## Cs2GeSe4 [C2/m]
r²SCAN+rVV10, averaged at 300 K results
mean hole effective mass mh*: 0.92 mₑ

## 4H-SiC [P63mc], -1% uniaxial strain along [11-20]
GFN1-xTB (tight binding) results
min. optical phonon freq. at Γ (imag. as negative): 168.8 1/cm

## Rb2SiBrI5 [I4mm], (100) surface plane, 3.9-Å-thick slab
r²SCAN results
E_surf: 0.11 J/m2

## ordered K0.5Na0.5AuS2 [P4/mnc]
r²SCAN results
density ρ: 5.19 g cm⁻³
energy relative to competing phases: 37 meV per atom
cohesive energy of the solid: 3.20 eV/atom

## cubic BAs [F-43m], uniaxially strained by -0.75% along [110]
HSE06@PBE results
computed minimum direct energy gap: 3.977 eV
measured: unstrained BAs (zinc blende, F-43m): smallest direct gap = 4.12 eV (300 K, spectroscopic ellipsometry)

## LiLaOTe [P4/nmm]
r²SCAN+rVV10 results
energy relative to competing phases: -2 meV per atom

## 2H-WS2 [P63/mmc]
r²SCAN+D4 results
exfoliation energy per unit area: 20.5 meV/Å^2
non-dispersion part of the exfoliation energy: 3.6 meV/Å^2

## LiGaO2 [I41/amd]
HSE06 results
computed minimum direct energy gap: 5.568 eV
measured: LiGaO2 (Pna21): band gap = 5.6 eV (powder, optical band gap)

## Li3Y2N3 [R-3m], temperature: 300
Boltzmann equation in PET-MAD, on a structure that the potential relaxed and DFT didn't results
MLIP-BTE fraction of phonon thermal conductivity arising from intermode tunneling at room temperature: 15 %
four-phonon scattering fraction for heat-carrying phonons at room temperature (BTE, MLIP): 17 %
phonon mean free path at 50% cumulative lattice thermal conductivity at room temperature (BTE, machine-learning potential): 11.3 nm

## ZrSiC2 [R3m]
PBEsol results
hole effective mass (harmonic mean over directions): 0.796 mₑ

## PbBi2CdO6 [R3]
vdW-DF3-opt2 results
magnetic moment per atom: 0.00 Bohr magnetons per atom

## TiPtSi [Pnma]
PET-OMAD-S (machine-learned potential) results
average volume per atom: 14.5 A^3/atom

## NaH4BO4 [Cc]
r²SCAN+rVV10 results
formation energy: -1.63 eV/atom
measured: NaH4BO4 (P-1): formation enthalpy = -378 kcal/mol (298 K)

## NiMoO4 [I41md]
r²SCAN+U results
density ρ: 5.62 g cm⁻³
energy relative to competing phases: 79 meV per atom

## RbCu2TaS4 [Pma2]
HSE06 results
computed smallest direct gap: 3.24 eV

## Fe5Ti3O12 [P1]
r²SCAN+U results
energy relative to competing phases: 13 meV per atom

## Li2CaGeO4 [I-42m]
HSE06 results
computed smallest direct gap: 6.23 eV

## BeAl2S4 [I-4]
r²SCAN results
optical permittivity ε_opt: 4.70
frequency of the softest optical mode at the Brillouin-zone center: 170 1/cm
maximum zone-center phonon frequency with LO-TO splitting: 591 1/cm
mean infrared-active phonon frequency: 348 1/cm

## BaNi2Si [Pmmn]
r²SCAN results
formation energy: -0.47 eV/atom

## vacancy-ordered double perovskite Rb2PdBr6 [Fm-3m]
optB86b-vdW results
density ρ: 4.56 g cm⁻³
energy relative to competing phases: -71 meV per atom

## YGaI6 [R3]
r²SCAN+rVV10 results
computed smallest direct gap: 1.68 eV

## B2 BePd [Pm-3m]
MS2 results
average volume per atom: 11.0 A^3/atom
measured: volume = 11.13 Å³/atom (diffraction)

## Rb2GeTeO6 [R3]
r²SCAN results
average volume per atom: 15.5 A^3/atom

## NaSc2CF2 [P-3m1]
r²SCAN results
magnetic moment per atom: 0.00 Bohr magnetons per atom

## AgNO2 [Imm2], freestanding sheet, 3 layers thick
LDA results
cleavage energy: 0.76 J/m2

## Li2CaSn [Fm-3m]
the RPA on formation and cohesion (on PBEsol's orbitals) results
cohesive energy in the random-phase approximation: 2.43 eV/atom

## BaFeO2 [P4/mmm]
r²SCAN+U results
maximum local magnetic moment: 3.40 Bohr magnetons
saturation magnetisation μ_0M_s: 0.00 T
E(lowest non-FM order) − E(FM): -104 meV per magnetic atom

## CaCd2P2 [P-3m1], biaxial ε∥ = +2.4%, (0001) plane
PBEsol results
computed electronic band gap: 0.63 eV
measured: unstrained CaCd2P2 (P-3m1): band gap = 1.58 eV (powder, photoluminescence)

## V2CN [P-6m2]
PET-OMat-S (machine-learned potential) results
remark: without LO-TO splitting
highest-frequency Γ mode without LO–TO splitting: 694 1/cm

## rock-salt TaC [Fm-3m]
SCAN results
density of states N(E) averaged over approximately EF ± 0.2 eV: 0.300 states/eV per atom
avg. Fermi velocity vF: 10.06 10⁵ m/s

## LiZnTa4O12 [Cmmm], (010) surface plane
r²SCAN results
WF: 7.84 eV

## 3R β-CuSCN [R3m]
HSE06, on the structure from r²SCAN, of the electrons alone, at long wavelengths results
HSE06-calculated refractive-index anisotropy Δn: 0.463
refractive index n (HSE06): 2.005